PBEsol+SOC gives CaMn2Bi2 in P21/m (remark: not the ground state) a density of states within about 0.2 eV of the Fermi level of 0.682 states/eV per atom, a largest spin moment on one atom of 3.424 μB and a largest orbital moment on one atom, in size of 0.070 μB. Experimentally, CaMn2Bi2 (P-3m1) has an ordered moment of 3.85 μB (for Mn, at 5 K, by neutron diffraction, on a powder). DFT-r2SCAN predicts that a-B32Co31Fe37 (remark: a learned potential made the glass; this method failed its lab check) has a vibrational thermal conductivity at 300 K of 0.87 W/(m K).